Computed values

| Formula | Space group | Case | Method | Remark | Result | measured |
|---|---|---|---|---|---|---|
| Ag1 Li2 O4 P1 | I-42m | - | r²SCAN | - | average volume of lithium atoms by Bader partitioning 3.1 Å3; average volume of silver atoms by Bader partitioning 18.7 Å3; average volume of phosphorus atoms by Bader partitioning 2.8 Å3; average volume of oxygen atoms by Bader partitioning 14.7 Å3 | - |
| As2 Ni4 Zr1 | P42/mnm | - | r²SCAN | - | magnon band width 118 meV | - |
| low quartz (silicon(IV) oxide) | - | hafnium-gallium pair (Hf_Si–Ga_Si) | PBE0 | Ga_Si–Hf_Si(+1) has rearranged away from the named sites; Ga_Si–Hf_Si(0) has rearranged away from the named sites; the host may rearrange around Ga_Si–Hf_Si(+1) | (0/+) CTL above the VBM 0.58 eV | - |
| Bi6IrO12 | R-3 | - | r²SCAN | - | size of the spin moment per iridium atom with spin-orbit interaction included 0.90 μ_B | - |
| langasite-type calcium tantalum gallium silicate | - | - | PBE+D3 | - | single-crystal elastic constant C33 216 GPa; single-crystal elastic constant C44 27.6 GPa; single-crystal elastic constant C66 37.9 GPa | C33 218.3 GPa (4.2 K, ultrasonic pulse-echo), C44 41.5 GPa (impedance and pulse-echo), C66 40.6 GPa (impedance and pulse-echo) |
| Al2 Mg1 O6 Ti1 | R3 | gallium at the titanium position (Ga_Ti), at the allowed chemical potentials that minimize its formation energy | r2SCAN with HSE06 band edges | further charges may be stable | defect formation energy at the valence band maximum (q = +1) 1.93 eV; defect formation energy at the valence band maximum (q = 0) 1.55 eV; defect formation energy at the valence band maximum (q = -1) 3.05 eV | - |
| I-42m Cu2HgSiTe4(001) covered by Fm-3m CaTe(100) | - | - | r2SCAN+rVV10 with HSE06 band edges | - | valence band offset (CaTe relative to Cu2HgSiTe4) -0.39 eV; conduction band offset (CaTe relative to Cu2HgSiTe4) 0.94 eV | - |
| Ni1 O6 Sn1 Zr1 | Pca21 | - | r2SCAN+U+rVV10 | - | enthalpy of formation -2.07 eV per atom | - |
| Pt1 Sc8 Zn2 | C2/m | - | r²SCAN | - | second-order elastic constant C11 106 GPa; second-order elastic constant C12 50.9 GPa; second-order elastic constant C13 61.8 GPa; second-order elastic constant C22 113 GPa; second-order elastic constant C23 53.0 GPa; second-order elastic constant C33 110 GPa | - |
| Cu3 O5 Sr2 | Immm | (001)-plane biaxial strain: -0.75% | r²SCAN | - | average volume per atom 12.3 A^3/atom | - |
| Rb3Pb2Br3Cl4 | Imm2 | - | r2SCAN+rVV10 | - | NN Pb–Cl separation 2.76 angstrom; NN Pb–Br separation 2.94 angstrom; NN Rb–Cl separation 3.16 angstrom; NN Rb–Br separation 3.49 angstrom | - |
| β-GaS | P63/mmc | holes | PBEsol on HSE06 bands | - | conductivity effective mass along a at 300 K 2.5 m₀; transport effective mass in the c direction at 300 K 0.22 m₀ | - |
| Ag1 Cu4 Zr1 | F-43m | - | r²SCAN | - | K_0 152 GPa | - |
| Al1 In1 S3 | R3m | (0001)-plane biaxial strain: +2.25% | r2SCAN+D4 | - | calculated E_g (direct) 2.291 eV | - |
| Ag1 Ca1 Pd1 | Imma | - | PBEsol | - | resistivity ρ at 300 K 7.7 μΩ·cm | - |
| Ag2 Mg1 Sb1 | P4/mmm | - | r²SCAN | - | CIELAB lightness 82; CIELAB red-green coordinate a* -1; yellowness (b*) -4; CIELAB chroma C* 4 | - |
| Cl10 Co1 W2 | Cc | - | HSE06 | - | ion-clamped dielectric constant 5.30; RI 2.30; refractive index anisotropy (Δn) 0.925; sub-bandgap reflectance 0.156; optical polarizability 44.6 Å³ per formula unit | - |
| Ta2Mn3Fe | R-3m | - | r²SCAN | - | bulk resistivity times mean free path along the axis where the product is largest 20.3 ×10⁻¹⁶ Ω m² | - |
| C2/c Y2SiO5(10-1) on P-3m1 Pr2O2S(0001) | - | - | r2SCAN+rVV10 | - | ideal work of separation 1.03 J m⁻²; d_min (film–substrate) 2.20 angstrom; interface dipole potential 0.73 eV | - |
| 87R-SiC | R3m | +2.4% biaxial strain in the (0001) plane | PET-OMAD-S+D3(BJ) (machine-learned potential) | - | average volume per atom 10.6 A^3/atom | unstrained SiC (R3m): volume 10.34 Å³/atom (diffraction) |
| Al1 Ca2 Zn1 | Fm-3m | - | r²SCAN | metallic, and in good metals electrons carry most of the heat | B/G ratio 1.61; compressional wave velocity 4.96 km s⁻¹; shear sound velocity 2.89 km s⁻¹; average sound velocity 3.21 km s⁻¹; Θ_D 326 K; minimum lattice contribution to the thermal conductivity 0.69 W/(m·K) | - |
| Au2 Ca6 Sn7 | C2/m | - | r²SCAN | - | bulk resistivity times mean free path along the axis where the product is largest 223 ×10⁻¹⁶ Ω m² | - |
| Al2 Ga1 N3 | Immm | (010)-plane biaxial strain: -0.75% | HSEsol | - | calculated E_g (direct) 4.379 eV | Al2 Ga1 N3 (alloy, P63mc): band gap 4.87 eV (film, optical transmittance and reflectance) |
| tetragonal thorium diarsenide | - | - | r²SCAN | - | enthalpy of formation -1.21 eV per atom | - |
| Cu1 O4 P1 Tl1 | C2/c | - | r2SCAN+U | - | enthalpy of formation -1.79 eV per atom | - |
| Ca1 Cu1 Ni1 P2 | I-4m2 | - | r²SCAN | - | spectral position of the reflectivity minimum 540 nm; reflectivity at the dip wavelength 38 % | - |
| Al5 Mn1 | P-62m | (0001)-plane biaxial strain: +0.5% | LDA | - | lowest zone-center optical phonon frequency (negative if imaginary) 170.7 cm⁻¹ | - |
| Sr5GeAs2 | Pbam | - | r²SCAN | - | enthalpy of formation -1.05 eV per atom | - |
| C8H3ClN3OS4 | Pna21 | - | r2SCAN+rVV10 | - | electric field gradient V_zz at O -14.6 ×10²¹ V/m²; EFG asymmetry parameter η at the O site 0.37; O NQCC (absolute value) 9.05 MHz; highest ν_NQR(O) 2.65 MHz; electric field gradient V_zz at Cl 35.2 ×10²¹ V/m²; EFG asymmetry parameter η at the Cl site 0.06 | - |
| Pd3 Sn1 | Pmmn | - | r2SCAN-L | - | enthalpy of formation -0.45 eV per atom | - |
| Si(111) covered by TiS | - | - | r2SCAN with HSE06 band edges | this method failed its lab check | n-type Schottky barrier 0.17 eV; p-type Schottky barrier 0.94 eV | - |
| TiFeCo6 | P4/mmm | - | r²SCAN | - | reflectivity at 450 nm 59 %; reflectivity at 550 nm 64 %; reflectivity at 633 nm 63 %; reflectivity at 650 nm 63 % | - |